Benchmark for LiF (Fm-3m)

Longitudinal speed of sound: calculated: SCAN 7.706 km/s; PET-OMAD-S (machine-learned potential) 7.73 km/s; LDA 7.684 km/s; PBE 7.112 km/s; MACE-MPA-0+D3(BJ) (machine-learned potential) 7.514 km/s; r2SCAN 7.55 km/s; PBEsol 7.377 km/s; revPBE+D3 7.39 km/s; BEEF-vdW 7.04 km/s; rVV10 7.36 km/s; RPBE 6.77 km/s; PBE+D4 7.263 km/s; vdW-DF2 7.2 km/s; vdW-DF-cx 7.3 km/s | expt.: 7.15 km/s (rock salt, polycrystal); 7.144 km/s (rock salt, 295 K, adiabatic, Hill average from single-crystal constants, ultrasonic pulse)
TO phonon: calculated: LDA 340 cm⁻¹; vdW-DF-cx 313 cm⁻¹; r²SCAN+D4 325 cm⁻¹; r2SCAN 319 cm⁻¹; revPBE+D3 318 cm⁻¹; HSE06 287 cm⁻¹; PBE0 290 cm⁻¹; vdW-DF3-opt2 305 cm⁻¹; LAK 327 cm⁻¹; PBE 266 cm⁻¹; PET-OMAD, harmonic, on a structure that the potential relaxed and DFT didn't 286 cm⁻¹; PBEsol 300 cm⁻¹; optB86b-vdW 306 cm⁻¹; HSE06+D3 337 cm⁻¹ | expt.: 308 cm⁻¹ (rock-salt); 318 cm⁻¹ (low temperature); 305 cm⁻¹ (rock-salt, far-IR reflectance)
Electronic dielectric constant: calculated: PBE+D3 2.059; r²SCAN+D3 2; HSEsol 1.99; LDA 2.114; PBEsol 2.088; HSE06, on the structure from r²SCAN 1.97; r2SCAN 1.99; HSE06 1.96; r²SCAN with independent particles and HSE06's gap, on the r²SCAN structure 1.92; r²SCANh 1.97; r²SCAN+D3(BJ)-ATM 1.998; PBE 2.049; PBE0 1.96; RPBE 2.01 | expt.: 1.92 (square of refractive index)
Debye temperature: calculated: r2SCAN 761 K; PET-MAD-S 1.6 (machine-learned potential) 724.2 K; HSE06 726 K; PBE 691.9 K; LDA 782.6 K; RPBE 625 K; PBE0 728 K; rVV10 719 K; vdW-DF3-opt2 734 K; MS2 741 K; r²SCAN+D4 766 K; vdW-DF-cx 728 K; rev-vdW-DF2 721 K; PBEsol 735.1 K | expt.: 734 K (from elastic constants, limit T to 0 K); 730 K (approximate, at or below 40 K)
Static dielectric constant: calculated: B3LYP 11; r2SCAN 8.5; r²SCANh 8.42; HSE06 10.1; RPBE+D3 12.25; LDA 8.026; r²SCAN+D4 8.33; PBE0 9.89; PBE 10.51; RPBE 13.7; BLYP 12.6; r²SCAN+D3(BJ)-ATM 8.143; HSEsol 8.87; PBEsol 9.2 | expt.: 8.9; 9.27 (298 K, static field); 9 (298 K, dc)
C11: calculated: vdW-DF-cx 125 GPa; PBE0 124 GPa; MS2 134 GPa; PBEsol 132.5 GPa; vdW-DF3-opt2 129 GPa; PBE 110 GPa; HSE06 123 GPa; r2SCAN 139 GPa; BLYP 102 GPa; PBE+D4 119.4 GPa; AM05 114 GPa; LDA 159.5 GPa; rVV10 126 GPa; PBE+D3 132 GPa | expt.: 113.97 GPa (NaCl type, single crystal, 298 K, adiabatic); 112 GPa (cubic, single crystal, 298 K); 114.4 GPa (298 K, ultrasonic pulse superposition); 113.55 GPa (NaCl structure, single crystal, 298 K, adiabatic, ultrasonic)
Formation energy: calculated: vdW-DF3-opt2 -3.104 eV/atom; LDA -3.18 eV/atom; r2SCAN -3.171 eV/atom; PBE0 -3.074 eV/atom; revPBE -2.833 eV/atom; HSE06 -3.064 eV/atom; PBEsol -2.959 eV/atom; BEEF-vdW -3.071 eV/atom; PET-MAD (a learned potential that was trained on r²SCAN), at its own relaxed structure and not DFT's -3.181 eV/atom; PBE -2.964 eV/atom; PET-OMATPES (a learned potential that was trained on r²SCAN), at its own relaxed structure and not DFT's -3.218 eV/atom; PBE+D4 -3.005 eV/atom; PBE+D3 -3.031 eV/atom; SCAN -3.206 eV/atom | expt.: -612 kJ/mol, or -3.17 eV/atom (formation enthalpy, standard enthalpy); -145.7 kcal/mol, or -3.159 eV/atom (formation enthalpy, 298 K); -616 kJ/mol, or -3.192 eV/atom (formation enthalpy, 298 K)
Band gap: calculated: an optimally tuned hybrid 15.23 eV; PBEsol+D3(BJ) 9.09 eV; RPBE+D3 9.04 eV; mBJ 12.32 eV; HSE06 11.61 eV; PBEsol 9.09 eV; PBEsol-1/2 12.83 eV; GW (G0W0 from PBEsol) 13.57 eV; PBE0 12.29 eV; GW (G0W0 from LDA) 13.99 eV; GW (G0W0 from PBE) 13.56 eV; r²SCAN+D3(BJ) 10.21 eV; LDA 9.48 eV; r²SCAN+D3 10.55 eV | expt.: 13.7 eV (rock salt, mostly low-temperature values)
Melting point: calculated: r2SCAN 1178 K | expt.: 842 °C, or 1115 K (rocksalt); 848 °C, or 1121 K (rock-salt); 845 °C, or 1118 K (cubic); 846 °C, or 1119 K
Shear modulus: calculated: SCAN 58.61 GPa; r2SCAN 58 GPa; PET-OMAD-S (machine-learned potential) 56.23 GPa; rev-vdW-DF2 51.9 GPa; MS2 55.2 GPa; PBEsol 53.74 GPa; RPBE 38.6 GPa; LDA 62.28 GPa; HSE06 52.3 GPa; PBE0 52.6 GPa; rVV10 51.4 GPa; r²SCANh 59.1 GPa; PBE 46.75 GPa; vdW-DF-cx 52.6 GPa | expt.: 48.9 GPa (298 K, Hill average of single-crystal elastic constants, ultrasonic); 51.5 GPa (isotropic-solid value); 48.82 GPa (rock salt, 295 K, adiabatic, Hill average from single-crystal constants, ultrasonic pulse)